Within GGA-PBEsol, Cu2In in Pnma is found to have a volume of 14.4 Å³/atom.
Within r²SCAN, La2Ag3ZnGa4 in P-4m2 is found to have a volume of 20.8 Å³/atom.
Ba3Cu3Sc3InO12 in I222 was studied in r²SCAN, where its volume equals 13.7 Å³/atom.
Within GGA-PBEsol, InAl3Sb4 in I-42m (-1% biaxial strain in the (100) plane) is found to have a volume of 30.1 Å³/atom.
Experiment gives C5H4BrClCuN (P21/c) a volume of 13.63 Å³/atom (298 K, diffraction). C5H4BrClCuN in P2_1/c was studied in r2SCAN+rVV10, where its volume equals 12.8 Å³/atom.
As measured, Ba2Cu3O4Cl2 (I4/mmm) has a volume of 19.10 Å³/atom (diffraction). Within r2SCAN+U, Ba2Cu3O4Cl2 in I4/mmm is found to have a volume of 19.4 Å³/atom.
Within r2SCAN+rVV10, NaNpBr5 in C2/c is found to have a volume of 33.6 Å³/atom.
HgCd3O4 in Pmmm (+1.5% uniaxial strain along [010]) was studied in r2SCAN+D3(BJ)+SOC, where its volume equals 13.3 Å³/atom.
Within r²SCAN, VCuSn2 in P4/nmm is found to have a volume of 18.6 Å³/atom.
Within GGA-PBEsol, Sc9Al3N2 in P-3m1 is found to have a volume of 18.0 Å³/atom.
Within r2SCAN+rVV10, Rb2(HTe)(SeH) in Pm is found to have a volume of 31.0 Å³/atom.
Within r²SCAN, V3SiN in Cmcm is found to have a volume of 11.2 Å³/atom.
Within GGA-PBEsol, ZnGeS3 in R-3 is found to have a volume of 19.0 Å³/atom.
Within PET-OMat-S (machine-learned potential), Co2AuSn2 in P3m1 (under an applied pressure of 3 GPa) is found to have a volume of 16.8 Å³/atom.
As measured, Al2O3 (R-3c) has a volume of 8.50 Å³/atom (diffraction). Within r²SCAN, aluminium oxide (Al2O3) in R-3 is found to have a volume of 8.8 Å³/atom.
Within r²SCAN, ordered Ta0.5Nb0.5Si2 in C2/m is found to have a volume of 14.6 Å³/atom.
Within r²SCAN, BaRuGa3 in Pm-3m is found to have a volume of 22.6 Å³/atom.
Within r²SCAN, Ra4CuAsS3 in P-3m1 is found to have a volume of 33.0 Å³/atom.
Within SCAN+rVV10, ordered AlP0.5Sb0.5 in Cm is found to have a volume of 24.4 Å³/atom.
Mg3HfPd12 in P4/mmm was studied in r²SCAN, where its volume equals 15.4 Å³/atom.
SrAg4Au2 in Cmmm was studied in r²SCAN, where its volume equals 21.1 Å³/atom.
In experiments on BaGe5 (Imma), the volume is 23.24 Å³/atom (293 K, diffraction). Within r²SCAN, BaGe5 in Imma is found to have a volume of 23.8 Å³/atom.
NbRuNiAl in F-43m was studied in HSE, where its volume equals 13.9 Å³/atom.
CaCoMnGe2 in I-4m2 (+1% biaxial strain in the (001) plane) was studied in PET-OMat-S (machine-learned potential), where its volume equals 17.2 Å³/atom.